{"compound": "Fe2Sb3Te", "space_group": "Pm, #6", "method": "r2SCAN", "closest Fe–Te contact distance [angstrom]": 2.55, "closest Fe–Sb contact distance [angstrom]": 2.56}
{"compound": "wurtzite BP", "method": "r2SCAN", "bulk modulus [GPa]": 170, "experimental value": "BP (F-43m): bulk modulus 172 GPa"}
{"compound": "R-3c Ba3W2O9(01-12) on Fm-3m HfO2(110)", "method": "r2SCAN+rVV10 with HSE06 band edges", "valence band lineup (Ba3W2O9 measured from HfO2) [eV]": -1.10, "conduction band lineup (Ba3W2O9 measured from HfO2) [eV]": -1.61}
{"compound": "Ba2Ni9B6", "space_group": "R-3m, #166", "method": "r2SCAN", "magnetic moment [μB/atom]": 0.00}
{"compound": "Ag2ZnSiTe4", "space_group": "I-4, #82", "method": "vdW-DF-C09", "conduction-band effective mass [m_e]": 0.07}
{"compound": "Cs2RbOsO4", "space_group": "C2, #5", "system": "189Os Mössbauer spectroscopy", "method": "r2SCAN", "osmium isomer shift δIS (rel. to Ir-189 source) [mm/s]": -2.89}
{"compound": "Cs3TaO4", "space_group": "Pmmn, #59", "system": "spin-restricted", "method": "r2SCAN", "cell volume per atom [Å3/atom]": 25.3}
{"compound": "Li2CdSiS4", "space_group": "Pmn21, #31", "method": "r2SCAN", "electron Fröhlich coupling constant": 0.998, "Eb (electron polaron) [meV]": 42, "electron polaron mass [m_e]": 0.37, "average LO phonon energy [meV]": 41}
{"compound": "CaSeF6", "space_group": "R-3, #148", "method": "r2SCAN", "EFG tensor eigenvalue Vzz for Ca [×10²¹ V/m²]": -0.59, "quadrupole asymmetry parameter for calcium": 0.00, "absolute value of eQV_zz/h at the calcium nucleus [MHz]": 0.585, "max. NQR freq. (Ca) [MHz]": 0.125, "EFG tensor eigenvalue Vzz for Se [×10²¹ V/m²]": -0.49, "quadrupole asymmetry parameter for selenium": 0.00}
{"compound": "TbFe2Al", "space_group": "P-3m1", "method": "r2SCAN+DMFT at 600 K with a fixed double counting, paramagnetic, from the conductivity under 0.5 eV", "DMFT plasma frequency from the optical conductivity below 0.5 eV [eV]": 3.84}
{"compound": "Ca3(AsO4)2", "space_group": "R-3m", "method": "r2SCAN", "energy above the convex hull [meV/atom]": 24, "E_coh per atom [eV atom⁻¹]": 5.14, "theoretical density [g/cm3]": 4.05, "experimental value": "Ca3(AsO4)2 (phase not stated): density 3.62 g/cm³ (298 K, amorphous powder)"}
{"compound": "SrZrPI", "space_group": "R3m, #160", "system": "(11-20) face, film 6.0 angstroms in thickness", "method": "r2SCAN", "work function [eV]": 2.36}